DFT results

r2SCAN run on Cu2PS3 (Imm2) finished: energy above hull = 73 meV/atom, cohesive energy = 3.62 eV/atom, states at Fermi level = 0.18 per eV per atom, unenhanced Sommerfeld coefficient = 2.58 mJ/(mol K²), density = 4.06 g/cm³
r2SCAN run on Hf5Ru6In (Immm) finished: energy above hull = 0.0 meV/atom, cohesive energy = 6.78 eV/atom, states at Fermi level = 0.22 per eV per atom, unenhanced Sommerfeld coefficient = 6.1 mJ/(mol K²), density = 13.35 g/cm³, formation energy with spin-orbit coupling = -0.784 eV/atom
PBEsol+DMFT run on CoGe2 (Fm-3m) finished: electronic heat capacity coefficient γ = 3.513 mJ/(mol K²)
PBEsol+DMFT run on Mn6GaSn2Si3 (Cmmm), at 16 GPa finished: electronic heat capacity coefficient γ = 56.80 mJ/(mol K²)
r2SCAN run on Mg3Ir3Zn2B (P-62m) finished: energy above hull = 29 meV/atom, cohesive energy = 4.41 eV/atom, states at Fermi level = 0.17 per eV per atom, unenhanced Sommerfeld coefficient = 3.60 mJ/(mol K²), density = 10.7 g/cm³, formation energy with spin-orbit coupling = -0.432 eV/atom
PBEsol run on chalcopyrite MgSiP2 (I-42d) finished: mean linear thermal expansion coefficient at 300 K = 1.672 10⁻⁶/K, mean Grüneisen parameter at 300 K = 0.221, heat capacity at constant pressure at 300 K = 83.44 J/(mol K), entropy at 298.15 K = 92.04 J/(mol K)
PBEsol+DMFT run on Fe3CoMn2 (P4/mmm), at 5 GPa finished: electronic heat capacity coefficient γ = 38.874 mJ/(mol K²)
r2SCAN run on Sc7BCl12 (R3) finished: vibrational entropy (50 K) = 44 J/(mol K), vibrational entropy (100 K) = 168 J/(mol K), vibrational entropy (200 K) = 408 J/(mol K), vibrational entropy (298 K) = 580 J/(mol K), vibrational entropy (600 K) = 912 J/(mol K), vibrational entropy (1000 K) = 1162 J/(mol K)
PBEsol+DMFT run on TiWCr2N2 (110) (P4mm), 6.2 Å film finished: electronic heat capacity coefficient γ = 13.146 mJ/(mol K²)
r2SCAN run on V3Co20B6 (Fm-3m) finished: isochoric heat capacity (50 K) = 70 J/(mol K), isochoric heat capacity (100 K) = 276 J/(mol K), isochoric heat capacity (200 K) = 510 J/(mol K), isochoric heat capacity (298 K) = 606 J/(mol K), isochoric heat capacity (600 K) = 690 J/(mol K), isochoric heat capacity (1000 K) = 710 J/(mol K)
r2SCAN run on SrYO(BO3) (Pnma) finished: vibrational entropy (50 K) = 8.4 J/(mol K), vibrational entropy (100 K) = 33.6 J/(mol K), vibrational entropy (200 K) = 88.2 J/(mol K), vibrational entropy (298 K) = 133.7 J/(mol K), vibrational entropy (600 K) = 231.7 J/(mol K), vibrational entropy (1000 K) = 314.3 J/(mol K)
r2SCAN run on Ca4PdGa (C2/c) finished: energy above hull = 49 meV/atom, cohesive energy = 2.98 eV/atom, states at Fermi level = 0.60 per eV per atom, unenhanced Sommerfeld coefficient = 8.46 mJ/(mol K²), density = 3.11 g/cm³
PBEsol+DMFT run on Ti2ZrSiGe5 (C2) finished: electronic heat capacity coefficient γ = 10.413 mJ/(mol K²)
r2SCAN run on LaMg5Zn2 (Immm) finished: energy above hull = 7 meV/atom, cohesive energy = 2.10 eV/atom, states at Fermi level = 0.41 per eV per atom, unenhanced Sommerfeld coefficient = 7.68 mJ/(mol K²), density = 3.56 g/cm³
r2SCAN run on LaYRuPd (F-43m) finished: energy above hull = 115 meV/atom, cohesive energy = 5.11 eV/atom, states at Fermi level = 0.57 per eV per atom, unenhanced Sommerfeld coefficient = 5.40 mJ/(mol K²), density = 8.24 g/cm³
r2SCAN run on V3Zn (Cmmm) finished: energy above hull = 8 meV/atom, cohesive energy = 3.91 eV/atom, states at Fermi level = 0.89 per eV per atom, unenhanced Sommerfeld coefficient = 8.44 mJ/(mol K²), density = 6.77 g/cm³
r2SCAN run on Sc2Pt9Ag (P4/mmm) finished: energy above hull = 22 meV/atom, cohesive energy = 5.91 eV/atom, states at Fermi level = 0.89 per eV per atom, unenhanced Sommerfeld coefficient = 25.1 mJ/(mol K²), density = 17.19 g/cm³, formation energy with spin-orbit coupling = -0.714 eV/atom
r2SCAN run on Li2AgSn (Fm-3m) finished: energy above hull = 88 meV/atom, cohesive energy = 2.61 eV/atom, states at Fermi level = 0.28 per eV per atom, unenhanced Sommerfeld coefficient = 2.64 mJ/(mol K²), density = 5.87 g/cm³, formation energy with spin-orbit coupling = -0.286 eV/atom
r2SCAN run on LaPt4In4 (P63/mmc) finished: energy above hull = 25 meV/atom, cohesive energy = 4.81 eV/atom, states at Fermi level = 0.36 per eV per atom, unenhanced Sommerfeld coefficient = 7.74 mJ/(mol K²), density = 12.11 g/cm³, formation energy with spin-orbit coupling = -0.746 eV/atom
PBEsol+DMFT run on ordered Hf0.5Ti1.5P (I4mm) finished: electronic heat capacity coefficient γ = 4.578 mJ/(mol K²)
r2SCAN run on Zr4CoNiP2 (Pm) finished: energy above hull = 3 meV/atom, cohesive energy = 5.89 eV/atom, states at Fermi level = 0.59 per eV per atom, unenhanced Sommerfeld coefficient = 11.04 mJ/(mol K²), density = 6.76 g/cm³
r2SCAN run on TiFe2Co5 (I4/mmm) finished: energy above hull = 46 meV/atom, cohesive energy = 4.87 eV/atom, states at Fermi level = 0.81 per eV per atom, unenhanced Sommerfeld coefficient = 15.20 mJ/(mol K²), density = 8.03 g/cm³
r2SCAN+rVV10 run on BaSrAgBi (F-43m) finished: vibrational entropy (50 K) = 54.0 J/(mol K), vibrational entropy (100 K) = 111.2 J/(mol K), vibrational entropy (200 K) = 177.2 J/(mol K), vibrational entropy (298 K) = 216.4 J/(mol K), vibrational entropy (600 K) = 285.6 J/(mol K), vibrational entropy (1000 K) = 336.4 J/(mol K)
r2SCAN run on gamma-Li2BeSiO4 finished: isochoric heat capacity (50 K) = 5.6 J/(mol K), isochoric heat capacity (100 K) = 29.6 J/(mol K), isochoric heat capacity (200 K) = 84.0 J/(mol K), isochoric heat capacity (298 K) = 122.4 J/(mol K), isochoric heat capacity (600 K) = 172.0 J/(mol K), isochoric heat capacity (1000 K) = 188.8 J/(mol K)
r2SCAN run on SrPd9Ga2 (I41/amd) finished: energy above hull = 0.0 meV/atom, cohesive energy = 4.22 eV/atom, states at Fermi level = 0.41 per eV per atom, unenhanced Sommerfeld coefficient = 11.4 mJ/(mol K²), density = 9.84 g/cm³
r2SCAN run on Mg2CoNiGe2 (Ibam) finished: energy above hull = 7 meV/atom, cohesive energy = 3.71 eV/atom, states at Fermi level = 0.44 per eV per atom, unenhanced Sommerfeld coefficient = 6.24 mJ/(mol K²), density = 5.56 g/cm³
PBEsol+DMFT run on ZnNi5 (Cmmm), -3% uniaxial strain along [100] finished: electronic heat capacity coefficient γ = 61.38 mJ/(mol K²)
PBEsol, quasi-harmonic to first order, at constant pressure, with the electrons' part, if any run on zincochromite (ZnCr2O4) finished: heat capacity at constant pressure at 300 K by PBEsol = 130.2 J/(mol K); vs measured: heat capacity 128.6 J/(mol K) (powder, 298.15 K, DSC)
r2SCAN run on HfNi4Ga (F-43m) finished: energy above hull = 57 meV/atom, cohesive energy = 5.05 eV/atom, states at Fermi level = 0.62 per eV per atom, unenhanced Sommerfeld coefficient = 8.70 mJ/(mol K²), density = 10.65 g/cm³, formation energy with spin-orbit coupling = -0.416 eV/atom
r2SCAN run on LaNi2Zn5 (Immm) finished: energy above hull = 54 meV/atom, cohesive energy = 2.86 eV/atom, states at Fermi level = 0.52 per eV per atom, unenhanced Sommerfeld coefficient = 9.84 mJ/(mol K²), density = 7.45 g/cm³
r2SCAN+rVV10 run on Ac4AsSe2S (P2/m) finished: energy above hull = 6 meV/atom, cohesive energy = 5.50 eV/atom, states at Fermi level = 0.39 per eV per atom, unenhanced Sommerfeld coefficient = 7.44 mJ/(mol K²), density = 7.89 g/cm³, formation energy with spin-orbit coupling = -2.131 eV/atom
r2SCAN run on Sc2Cu (Cmcm) finished: energy above hull = 68 meV/atom, cohesive energy = 4.12 eV/atom, states at Fermi level = 0.97 per eV per atom, unenhanced Sommerfeld coefficient = 6.87 mJ/(mol K²), density = 4.37 g/cm³